First-principles data

Ga₂Hg₂IBr (Pmc2₁, orthorhombic) was studied in r2SCAN+rVV10, where its Hg 5d orbital occupancy per atom equals 10, its VBM-referenced center of mass of the occupied Hg 5d partial DOS equals -6.85 eV, its Ga 4s orbital occupancy per atom equals 1.9, its VBM-referenced center of mass of the occupied Ga 4s partial DOS equals -4.66 eV, its Ga 4p orbital occupancy per atom equals 1.4 and its I 5p orbital occupancy per atom equals 5.1.

Sn₄PdNiRu₂Ta₄ (I4̄, tetragonal) was studied in MACE-MPA-0 (machine-learned potential), where its heat of formation equals -0.1 eV per atom.

Within r²SCAN, Zn3MnS4 (P-43m) is found to have a cell volume per atom of 20 Å³/atom.

tetragonal WSi₂ was studied in r2SCAN + SOC (remark: The undoped crystal's own electrons and holes change the coefficient by 10 μV/K or more up to 10²⁰ per cm³ at 300 K, up to 10²¹ at 600 K and up to 10²¹ at 900 K, and the second set's often at heavier doping and lower temperature too. Those values, of which some even have their sign reversed, hang on the overlap, and on giving electrons and holes the same relaxation time. HSE06 gives these bands no gap), where its Seebeck coefficient along a at zero doping and T = 300 K equals 4 uV/K, its Seebeck coefficient along a at zero doping and T = 600 K equals 9 uV/K, its Seebeck coefficient along a at zero doping and T = 900 K equals 15 uV/K, its intrinsic Seebeck coefficient along the c axis at 300 K equals -8 uV/K, its intrinsic Seebeck coefficient along the c axis at 600 K equals -17 uV/K and its intrinsic Seebeck coefficient along the c axis at 900 K equals -25 uV/K.

Mo₆WNb₃ (P2₁/m, monoclinic) was studied in r²SCAN, where its nearest-neighbour Mo–Mo distance equals 2.71 Å, its distance between the nearest niobium and molybdenum atoms equals 2.73 Å and its distance between the nearest tungsten and molybdenum atoms equals 2.73 Å.

An interstitial hydrogen atom (Hᵢ) in Sn₂BaO₃ (C2/c, monoclinic) (in the growth that favours it most) was studied in r2SCAN with HSE06 band edges, where its E_form at the VBM (q = 0) equals 1.78 eV and its E_form at the VBM (q = -1) equals 2.62 eV.

PbAg₂SiF₈ (P2/m, monoclinic) was studied in r2SCAN shifted to the HSE06 gap, where its index of refraction at 589 nm for light polarized 23° from the c-axis equals 1.63, its nb(589 nm) equals 1.63 and its n (λ = 589 nm, E at 31° to a) equals 1.67.

AgNa₂Cl₃ (Immm, orthorhombic) (-1% biaxial strain in the (001) plane) was studied in PET-OMat-S+D3(BJ) (machine-learned potential), where its elastic strain energy equals 0.721 meV atom⁻¹ and its average in-plane stress (tensile positive) equals -0.541 GPa.

Within r²SCAN, Pt₂SrBa (P6̄m2, hexagonal) is found to have a λ_dip (reflectance) of 570 nm and a reflectivity at the dip wavelength of 28 %.

cubic antiperovskite SnCa₃O (-3% uniaxial strain along [111]) was studied in rev-vdW-DF2, where its frequency of the lowest Γ-point optical mode (negative values denote imaginary frequencies) equals 112.5 1/cm.

Within r²SCAN, a (110)-oriented In₃Se₄ surface (C2/m, monoclinic) (7.6 Å film) is found to have a ⟨dNN⟩ of 2.642 Å, a height difference between the highest and lowest nuclei in the film of 6.574 Å and a minimum nearest-neighbour distance of 2.567 Å.

Within BLYP, CaCuP2O7 (P21/c) is found to have a cell volume per atom of 13 Å³/atom. As measured, CaCuP2O7 (P21/c) has a volume of 11.77 Å³/atom (diffraction).

Within r²SCAN, La7Co2Ga2 (Cmmm) is found to have a heat of formation of -0.2 eV per atom.

Within r2SCAN+rVV10, Sc₃Te₄ (Pbam, orthorhombic) is found to have a ρλ figure of merit along the worst transport axis of 70.0 ×10⁻¹⁶ Ω m².

Within r²SCAN, VZrMg₁₄ (Amm2, orthorhombic) is found to have a heat of formation of 0.1 eV per atom.

Within r²SCAN, Ca2YAg2Al7 (R-3m) is found to have an EFG tensor eigenvalue Vzz for Ag of -3.25 ×10²¹ V/m² and an EFG asymmetry (Ag) of 0.00.